PBE+D3(BJ) gives a two-dimensional structure of Janus SnSSe (3 monolayers) an energy of cleavage of 0.36 J m⁻².
PBEsol gives NbP (space group I41md) a V/N of 15.5 Å³/atom.
r2SCAN gives AcNi4B (space group P6/mmm, No. 191) a D_calc of 9.74 g/cm³, an energy relative to competing phases of 40 meV per atom, an E_coh per atom of 4.99 eV/atom and a N(E_F) of 0.41 per eV per atom.
r2SCAN gives Sc2Ni2Cl (space group P63/mmc, No. 194) a calculated band gap of 0.00 eV.
r2SCAN gives rhombohedral BaTiO3 (space group R3m) (+1.5% biaxial strain in the (0001) plane) a lattice strain Δd/d_0 of the (0001) planes of -0.371 %.
r2SCAN+rVV10 gives SrCaInN (space group Cmcm) an integrated solar absorptance A_sol of an optically flat surface of 56 %, a Q_LSP (−ε′/ε″) at 1064 nm of 0.02, a reflectance at 1064 nm of 48 %, a T_vis (daylight, 10 nm thick film) of 38 %, an absolute reflectance anisotropy between polarizations at 1064 nm of 66 points and an E_p,mid/E_p,max of the three principal plasma energies of 0.81.
r2SCAN+U+rVV10 gives K2FeBr4 (space group P-1, No. 2) a D_calc of 3.31 g/cm³ and an energy relative to competing phases of 29 meV per atom.
r2SCAN linear response, mean field predicts that MnTe (space group P4/nmm, No. 129) (transition: Néel) has a mean-field Néel temperature T_N from linear-response theory of 1027 K.
r2SCAN predicts that BaOs2O6 (space group P-31m, No. 162) has a D_calc of 7.42 g/cm³ and an E_coh per atom of 5.59 eV/atom.
r2SCAN, of the electrons alone, at long wavelengths predicts that stillwellite-type SrBPO5 has an optical anisotropy Δn of 0.019 and an index of refraction of 1.653.
r2SCAN gives NaAcO2 (space group I41/amd) a D_calc of 6.41 g/cm³, an energy relative to competing phases of -39 meV per atom and an E_coh per atom of 5.37 eV/atom.
VASP (PBEsol) gives 400 °C-grown SnS + 10% SnSe alloy (anion share 0.85, Na dopant at 10^20.05 atoms/cm³) a log10 hole carrier concentration (cm-3) of 20.05, an acceptor depth of 0.00140 eV, a log10 of the compensating charge concentration in cm⁻³ of 13.74, a solid solubility as log10(atoms/cm³) of 20.28 and a supersaturation Δμ of -0.0878 eV.
PBEsol gives L12 Pt3In (space group Pm-3m, No. 221) a DOS near E_F (about ±0.2 eV) of 0.742 states/eV per atom, a ⟨v_F⟩ of 3.960 10⁵ m/s, a G_H of 76.36 GPa, a Hill Young's modulus E_H of 206.2 GPa, an elastic tensor component C11 of 300.2 GPa and an elastic tensor component C12 of 194.1 GPa.
r2SCAN+U predicts that Rb2Mn3F12 (space group R-3m, No. 166) has a D_calc of 3.66 g/cm³ and an energy relative to competing phases of 33 meV per atom.
TPSS predicts that Sr2TiRuO6 (space group P4/mbm, No. 127) (remark: doubtful: it includes the strain energy of another functional's geometry) has a relative energy E_rel (reference: I4/m ordering) of 7.098 meV per atom.
PBE predicts that UFe4Al8 (space group I4/mmm, No. 139) has a formation enthalpy of -0.33 eV/atom.
r2SCAN predicts that LuPdAl (space group P-62m) has a D_calc of 9.03 g/cm³, an energy relative to competing phases of 17 meV per atom, an E_coh per atom of 4.91 eV/atom and a N(E_F) of 0.57 per eV per atom.
r2SCAN0 predicts that Fr2KYCl6 (space group P-3m1, No. 164) has a V/N of 39.0 Å³/atom.
optB86b-vdW predicts that BiTe3 (space group R-3m) has a total magnetic moment per atom of 0.00 Bohr magnetons per atom.
r2SCAN gives Sb4(AsO4)3(PO4) (space group P21/m) a total magnetic moment per atom of 0.00 Bohr magnetons per atom.
r2SCAN predicts that LaMo2Re2Si2 (space group Cmmm, No. 65) has a D_calc of 9.98 g/cm³, an energy relative to competing phases of 73 meV per atom, an E_coh per atom of 6.03 eV/atom and a N(E_F) of 0.43 per eV per atom.
r2SCAN+rVV10 gives Sb2BrClF4 (space group Pm) a total magnetic moment per atom of 0.00 Bohr magnetons per atom.
PBEsol gives a HfNbNO3(100) slab (space group P21, No. 4) (14.9 Å thick film) a surface EA of 4.48 eV.
r2SCAN+rVV10 gives CsRb2As (space group Fm-3m, No. 225) a D_calc of 4.17 g/cm³, an energy relative to competing phases of -9 meV per atom and an E_coh per atom of 1.82 eV/atom.
r2SCAN predicts that Zr2Nb2Pb2C3 (space group P-3m1, No. 164) has a D_calc of 8.69 g/cm³, an E_coh per atom of 6.46 eV/atom and a N(E_F) of 0.324 per eV per atom.
PBEsol gives KTaO3 (space group Pm-3m) (remark: doubtful) a lowest zone-centre optic mode frequency (negative when imaginary) of 80.93 1/cm.
PBEsol gives Se (space group Pbam, No. 55) a calculated band gap of 0.00 eV. When Se (hexagonal, P3121) is measured, the band gap is 1.74 eV (300 K, direct).
r2SCAN predicts that SrThO3 (space group Pnma, No. 62) has a calculated minimum vertical gap between the valence and conduction bands of 4.64 eV.
LDA+SOC predicts that Ta3NbC4 (space group P4/mmm, No. 123) has a DOS near E_F (about ±0.2 eV) of 0.312 states/eV per atom.
r2SCAN predicts that TbCo3B2 (space group P6/mmm, No. 191) has a V/N of 10.7 Å³/atom. As measured, it has a volume of 11.07 Å³/atom (diffraction).
r2SCAN gives TaMnFe (space group Imma, No. 74) a largest atom-resolved magnetic moment of 2.34 μB, a magnetic polarization J of 1.07 T, an absolute value of the spin polarization at E_F of 3 % and an energy by which FM order is favored over the best competing order of 63 meV per magnetic atom.
PBE gives Li7CuO3(O2)4 (space group Cm, No. 8) a D_calc of 2.62 g/cm³, an energy relative to competing phases of 65 meV per atom, an E_coh per atom of 3.66 eV/atom and a N(E_F) of 0.35 per eV per atom.